When orthorhombic Cu₅W (Amm2, no. 38) ((100) plane strained biaxially by -3%) is calculated with DFT (r2SCAN), the distance from tungsten to the furthest atom in its first coordination sphere is 2.639 Å and the ε_zz (z normal to the (100) plane) is 2.447 %.
We ran PBEsol+DMFT on trigonal Ni₃Pt₂Co (P3̄m1, no. 164) and found that its maximum long-time d-shell magnetic moment in the paramagnetic phase is 1.629 μ_B, its largest equal-time local magnetic moment of any d shell is 1.922 μ_B and its m*/m_band is 3.366.
We ran r²SCAN+U on monoclinic V₂Gd₅O₁₂ (C2, no. 5) and found that its bulk modulus B is 154 GPa.
We ran DFT (r2SCAN) on rhombohedral Hf₄ScN₅ (R3̄m, no. 166) and found that its shear elastic modulus is 168 GPa, its Young's modulus of elasticity is 416 GPa, its Poisson's coefficient ν is 0.24, its theoretical density is 11.9 g/cm³, its incompressibility K is 267 GPa and its universal elastic anisotropy (A_U) is 0.25.
We ran r²SCAN+rVV10 on monoclinic C₁₄H₁₄Cl₂CuN₂O (P2₁, no. 4) and found that its ΔE_f is -0.21 eV atom⁻¹.
We ran DFT (r2SCAN) on MnP-type RhAs and found that its direction-averaged coefficient of linear thermal expansion (CLTE) at room temperature is 11.2 10⁻⁶/K, its mean α_L (300–1000 K) is 11.8 10⁻⁶/K, its mean linear CTE at room temperature (full QHA) is 12.1 10⁻⁶/K, its electronic component α_e of the coefficient of thermal expansion is 0.1 10⁻⁶/K, its Gruneisen constant at room temperature is 2.22 and its thermal pressure slope α_V·K_T at room temperature is 5.6 MPa/K.
When NiSbF5 (P-1) is calculated with r²SCAN+U, the VB1–VB2 splitting in the spin channel of the VBM is 0.04 eV.
We ran r²SCAN+rVV10 with HSE06 band edges on orthorhombic RbO(011) with an orthorhombic YF₃(111) overlayer and found that its valence-band edge of the film above that of the substrate is -5.90 eV and its conduction-band edge of the film above that of the substrate is 0.911 eV.
We ran r²SCAN+rVV10 on P4/nmm LaOCl(001) on Fd-3m ZnAl2O4(100) and found that its minimum interfacial distance is 2.40 Å and its dipole potential step across the interface is -0.635 eV.
When orthorhombic CuYSi (Cmcm, no. 63) is calculated with hybrid DFT (HSE06), the theoretical electronic band gap is 0.00 eV.
We ran HSE06 with spin-orbit coupling on AgAsSe (Pnma) and found that its theoretical electronic band gap is 0.00 eV.
When rhombohedral HgRb₄Sb₂ (R3̄m, no. 166) is calculated with DD-r²SCANH, the theoretical electronic band gap is 1.83 eV.
When tetragonal Cu₂BeCl₄ (I4̄2m, no. 121) (under 8 GPa pressure) is calculated with DFT (r2SCAN) (remark: without LO-TO splitting), the highest phonon wavenumber at q = 0 (without LO–TO splitting) is 584 cm-1.
When monoclinic In₂Pd₂Y (P2₁/m, no. 11) is calculated with DFT (r2SCAN), the real part of the dielectric function at 633 nm is -1.1 and the dielectric loss factor ε″ at 633 nm wavelength is 17.
We ran DFT (r2SCAN) on trigonal V₁₀Si₆B (P3̄1m, no. 162) and found that its silicon electric field gradient (V_zz) is 3.52 ×10²¹ V/m², its EFG asymmetry (Si) is 0.96, its boron electric field gradient (V_zz) is -0.38 ×10²¹ V/m², its EFG asymmetry (B) is 0.00, its magnitude of C_Q(B) is 0.374 MHz and its highest NQR transition frequency for B is 0.187 MHz.
When tetragonal Pt₅ScP (P4/mmm, no. 123) is calculated with DFT (PBEsol), the single-crystal elastic constant C33 is 380.4 GPa, the single-crystal elastic constant C44 is 68.69 GPa, the Poisson's ratio from the Hill-averaged bulk and shear moduli is 0.336, the aggregate compressional wave velocity V_P is 4.623 km s⁻¹, the polycrystalline transverse sound velocity is 2.298 km s⁻¹ and the Debye temperature (elastic) is 309.4 K.
When monoclinic Ag₂Ba₆O (P2₁/c, no. 14) is calculated with DFT (r2SCAN), the C44 is 11.2 GPa, the C55 is 5.4 GPa, the C66 is 8.1 GPa, the C15 is -1.5 GPa, the C25 is -1.7 GPa and the C35 is 0.5 GPa.
We ran DFT (r2SCAN) on monoclinic GaCoLa (C2/m, no. 12) and found that its shortest Co–Ga bond length is 2.44 Å and its shortest La–Co bond length is 2.46 Å.
We ran hybrid DFT (HSE06) on monoclinic Na₂Zn₃Se₄O₁₂ (C2/c, no. 15) (using the r²SCAN-relaxed structure) and found that its theoretical electronic band gap is 5.12 eV.
When tetragonal BAl₄P₄As (I4̄, no. 82) is calculated with DFT (r2SCAN), the average electron effective mass is 0.32 m_e.
When the Sb_Ga defect in tetragonal ordered Ga₀.₅Al₀.₅Sb (I4̄2d, no. 122) (defect formation energy minimized over growth conditions) is calculated with r²SCAN+rVV10 with HSE06 band edges, the E_form (E_F at midgap) is 1.63 eV.
We ran DFT (r2SCAN) on Mg4Sn (Imma) and found that its unscreened intraband plasma energy is 5.57 eV, its unscreened plasma energy (minimum over polarisation directions) is 4.96 eV, its lowest plasmon energy is 12.02 eV, its plasmonic figure of merit −ε′/ε″ at 633 nm is 1.2, its solar energy absorption of an opaque layer is 19 % and its VLT (10 nm film) is 14 %.
We ran DFT (r2SCAN) on tetragonal Ga₄Cu₃Ca₂Si (P4̄m2, no. 115) and found that its spectral position of the reflectivity minimum is 550 nm and its minimum reflectance of the dip is 50 %.
When cubic RhYTe (F4̄3m, no. 216) is calculated with DFT (r2SCAN), the Te 5p PDOS per atom integrated over occupied states is 4.3 and the tellurium 5p band centre (filled states only, valence band top at zero) is -4.41 eV.
We ran r²SCAN+rVV10 on triclinic C₇H₁₂O₁₀PbS (P1̄, no. 2) and found that its C45 is -7.5 GPa, its C46 is -1.3 GPa and its C56 is 2.2 GPa.
When Na2Tl3Br5 (C2/m) is calculated with DFT (PBEsol), the lowest optical phonon frequency at Γ (imaginary shown as negative) is 29.42 cm-1, the relative permittivity ε_r (electronic contribution, averaged over directions) is 4.407 and the direction-averaged n(0) is 2.099.
We ran DFT (r2SCAN) on BaLaCuTe3 (Pnma) and found that its r2SCAN-calculated gap in the absence of spin-orbit effects is 1.03 eV.
When Hg4GeS6 (Cc) is calculated with hybrid DFT (HSE06), the theoretical electronic band gap is 1.13 eV.
We ran DFT (r2SCAN) on rhombohedral Cd₂YbCa₂As₂Se₂ (R3̄m, no. 166) and found that its cell volume per atom is 24.9 Å³ per atom.
We ran hybrid DFT (HSE06) on tetragonal ZrBaN₂ (P4/nmm, no. 129) and found that its theoretical minimum direct energy gap is 2.07 eV and its theoretical SOC-corrected band gap is 2.01 eV. In experiments on ZrBaN2 (P4/nmm), the smallest direct gap is 1.99 eV (298 K, diffuse reflectance) and the band gap is 1.97 eV (polycrystal, optical absorption edge).
We ran DFT (r2SCAN) on monoclinic BAl₂N₃ (Cc, no. 9) ((100) plane strained biaxially by +2%) and found that its lowest optical phonon frequency at Γ (imaginary shown as negative) is 257.7 cm-1, its relative permittivity ε_r (electronic contribution, averaged over directions) is 4.534 and its direction-averaged n(0) is 2.129.
We ran r²SCAN with HSE06 band edges on Ag vacancy in AgZn3InS5 (P1) (site 1a at 0 0 0) (remark: further charges may be stable) and found that its PL FWHM (300 K, electron capture, initial charge 0) is 0.51 eV.